formula, space group, theory, result, observed
orthorhombic barium silicide, -, r2SCAN, bulk modulus 34 GPa, "bulk modulus 27.94 GPa (powder, high-pressure X-ray diffraction)"
Ca2ScVO6, P21/c, r2SCAN shifted to the HSE06 gap, refractive index at 589 nm (nearly perpendicular to the bc plane) 2.46; refractive index at 589 nm (at 4° from c) 2.49; refractive index at 589 nm (along b) 2.49, -